Simulation summary

At the r²SCAN level, La2Ru5Si4 (space group Fmmm) shows a shear modulus of 84.8 GPa, a Young's modulus of 216 GPa, a Poisson ratio of 0.27, a density of 7.69 g/cm³, a hydrostatic bulk modulus of 155 GPa and a universal anisotropy index of 0.17. According to r²SCAN, MgIr$_2$O$_6$ (space group P321, #150) has a shear modulus of 115 GPa, a Young's modulus of 296 GPa, a Poisson ratio of 0.28, a density of 9.14 g/cm³, a hydrostatic bulk modulus of 227 GPa and a universal anisotropy index of 0.85. According to r²SCAN, ZnTiTeO$_6$ (space group P-31c, #163) has a shear modulus of 55.4 GPa, a Young's modulus of 147 GPa, a Poisson ratio of 0.33, a density of 5.59 g/cm³, a hydrostatic bulk modulus of 137 GPa and a universal anisotropy index of 1.1. At the r²SCAN level, MgGa2SnO6 (space group R3) shows a shear modulus of 90.1 GPa, a Young's modulus of 234 GPa, a Poisson ratio of 0.30, a density of 6.04 g/cm³, a hydrostatic bulk modulus of 192 GPa and a universal anisotropy index of 0.30. At the r²SCAN level, Ti$_3$W$_2$MoB$_4$ (space group Amm2, #38) shows a shear modulus of 193 GPa and a Young's modulus of 466 GPa. According to r²SCAN, NiInCr$_4$Se$_8$ (space group F-43m, #216) has a shear modulus of 32.2 GPa, a Young's modulus of 84.3 GPa, a Poisson ratio of 0.31, a density of 5.66 g/cm³, a hydrostatic bulk modulus of 73.1 GPa and a universal anisotropy index of 0.06. At the r²SCAN level, Sr$_2$IrZn$_2$ (space group C2/m, #12) shows a shear modulus of 19.9 GPa, a Young's modulus of 51.6 GPa, a Poisson ratio of 0.30, a density of 6.49 g/cm³, a hydrostatic bulk modulus of 41.8 GPa and a universal anisotropy index of 0.31. According to r²SCAN, Ag$_6$Ga$_2$Al$_3$ (space group R-3m, #166) has a shear modulus of 22.3 GPa, a Young's modulus of 62.0 GPa, a Poisson ratio of 0.39, a density of 7.85 g/cm³, a hydrostatic bulk modulus of 96.5 GPa and a universal anisotropy index of 2.0. At the r²SCAN level, TaCrB (space group Pnma) shows a shear modulus of 194 GPa, a Young's modulus of 476 GPa, a Poisson ratio of 0.23, a density of 11.9 g/cm³, a hydrostatic bulk modulus of 292 GPa and a universal anisotropy index of 0.22. According to r²SCAN, π-phase Mg$_3$FeAl$_9$Si$_5$ has a shear modulus of 53.7 GPa, a Young's modulus of 134 GPa, a Poisson ratio of 0.25, a density of 2.89 g/cm³, a hydrostatic bulk modulus of 90.2 GPa and a universal anisotropy index of 0.55. According to r²SCAN, BaPO$_3$F (space group P2$_1$/c, #14) has a shear modulus of 23.7 GPa, a Young's modulus of 62.1 GPa, a Poisson ratio of 0.31, a density of 4.34 g/cm³, a hydrostatic bulk modulus of 54.1 GPa and a universal anisotropy index of 0.59. According to r²SCAN, α-BaAl$_2$Ge$_2$ has a shear modulus of 38.7 GPa, a Young's modulus of 95.0 GPa, a Poisson ratio of 0.23, a density of 4.64 g/cm³, a hydrostatic bulk modulus of 57.8 GPa and a universal anisotropy index of 0.13. According to r2SCAN+rVV10, Y$_4$SbP$_2$ (space group Cmcm, #63) has a shear modulus of 42.8 GPa, a Young's modulus of 109 GPa, a Poisson ratio of 0.27, a density of 4.97 g/cm³, a hydrostatic bulk modulus of 77.9 GPa and a universal anisotropy index of 0.42. At the r²SCAN level, Ca$_7$Si$_3$N$_2$ (space group P2/m, #10) shows a shear modulus of 38.5 GPa, a Young's modulus of 92.9 GPa, a Poisson ratio of 0.21, a density of 2.46 g/cm³, a hydrostatic bulk modulus of 52.3 GPa and a universal anisotropy index of 0.24. According to r²SCAN, Sr$_2$MgAu (space group Amm2, #38) has a shear modulus of 10.4 GPa, a Young's modulus of 27.7 GPa, a Poisson ratio of 0.33, a density of 4.88 g/cm³, a hydrostatic bulk modulus of 27.3 GPa and a universal anisotropy index of 0.52. At the r²SCAN level, Pr$_5$Ru$_{19}$P$_{12}$ (space group P-62m, #189) shows a shear modulus of 95.7 GPa, a Young's modulus of 250 GPa, a Poisson ratio of 0.30, a density of 9.05 g/cm³, a hydrostatic bulk modulus of 212 GPa and a universal anisotropy index of 0.27. According to r²SCAN, CaAu$_2$Si$_2$ (space group I4/mmm, #139) has a shear modulus of 40.9 GPa, a Young's modulus of 108 GPa, a Poisson ratio of 0.33, a density of 8.63 g/cm³, a hydrostatic bulk modulus of 104 GPa and a universal anisotropy index of 0.75. According to r²SCAN, Ta$_4$NbB$_6$ (space group Cmmm, #65) has a shear modulus of 227 GPa, a Young's modulus of 545 GPa, a Poisson ratio of 0.20, a density of 12.5 g/cm³, a hydrostatic bulk modulus of 301 GPa and a universal anisotropy index of 0.12. According to r2SCAN+rVV10, La$_4$RuSe$_2$S (space group P2/m, #10) has a shear modulus of 33.7 GPa, a Young's modulus of 86.9 GPa, a Poisson ratio of 0.29, a density of 6.41 g/cm³, a hydrostatic bulk modulus of 68.7 GPa and a universal anisotropy index of 0.52. At the r²SCAN level, Sr$_2$Fe$_2$OSe$_2$F$_2$ (space group I4/mmm, #139) shows a shear modulus of 40.2 GPa, a Young's modulus of 102 GPa, a Poisson ratio of 0.27, a density of 5.34 g/cm³, a hydrostatic bulk modulus of 69.1 GPa and a universal anisotropy index of 0.47. According to r²SCAN, Zr$_2$Cr$_4$Si$_5$ (space group Ibam, #72) has a shear modulus of 109 GPa, a Young's modulus of 254 GPa, a Poisson ratio of 0.16, a density of 5.70 g/cm³, a hydrostatic bulk modulus of 124 GPa and a universal anisotropy index of 0.28. At the r2SCAN+rVV10 level, C$_{14}$H$_{26}$AuF$_6$N$_{10}$Ni$_2$O$_4$P (space group P-1, #2) shows a shear modulus of 7.2 GPa, a Young's modulus of 19.1 GPa, a Poisson ratio of 0.32, a density of 2.18 g/cm³, a hydrostatic bulk modulus of 17.1 GPa and a universal anisotropy index of 0.91. At the r²SCAN level, BaEr$_2$Si$_3$O$_{10}$ (space group P2$_1$/m, #11) shows a shear modulus of 46.4 GPa, a Young's modulus of 121 GPa, a Poisson ratio of 0.31, a density of 5.57 g/cm³, a hydrostatic bulk modulus of 104 GPa and a universal anisotropy index of 1.5. At the r²SCAN level, YMgCo2Ge2 (space group P-3m1) shows a shear modulus of 65.6 GPa, a Young's modulus of 163 GPa, a Poisson ratio of 0.24, a density of 6.42 g/cm³, a hydrostatic bulk modulus of 103 GPa and a universal anisotropy index of 1.0. According to r2SCAN+rVV10, CsSrBr$_3$ (space group Pnma, #62) has a shear modulus of 7 GPa and a Young's modulus of 19 GPa. At the PBEsol level, HgTe (space group F-43m) shows a shear modulus of 14 GPa and a Young's modulus of 38 GPa. When it is measured, the shear modulus is 14.7 GPa and the Young's modulus is 39.4 GPa (290 K, Hill average from single-crystal stiffnesses). According to r²SCAN, Rh2SnBi (space group P-6m2) has a shear modulus of 52 GPa and a Young's modulus of 139 GPa. According to r²SCAN, Pd$_3$Cu$_2$Ag (space group P4/mmm, #123) has a shear modulus of 39.6 GPa, a Young's modulus of 110 GPa, a Poisson ratio of 0.39, a density of 10.8 g/cm³, a hydrostatic bulk modulus of 160 GPa and a universal anisotropy index of 5.9. At the r2SCAN+U level, tetragonal V$_2$O(PO$_4$) shows a shear modulus of 93.7 GPa, a Young's modulus of 238 GPa, a Poisson ratio of 0.27, a density of 3.91 g/cm³, a hydrostatic bulk modulus of 171 GPa and a universal anisotropy index of 0.19. At the r²SCAN level, Th(SeO3)2 (space group P21/c) shows a shear modulus of 24.6 GPa, a Young's modulus of 61.8 GPa, a Poisson ratio of 0.26, a density of 5.77 g/cm³, a hydrostatic bulk modulus of 36.1 GPa and a universal anisotropy index of 1.8. According to r²SCAN, CrNi5Zn4 (space group P4/mmm) has a shear modulus of 77.4 GPa, a Young's modulus of 201 GPa, a Poisson ratio of 0.30, a density of 8.68 g/cm³, a hydrostatic bulk modulus of 168 GPa and a universal anisotropy index of 1.8. According to PBEsol, TiNbFe$_2$ (space group Fm-3m, #225) has a shear modulus of 72 GPa and a Young's modulus of 194 GPa.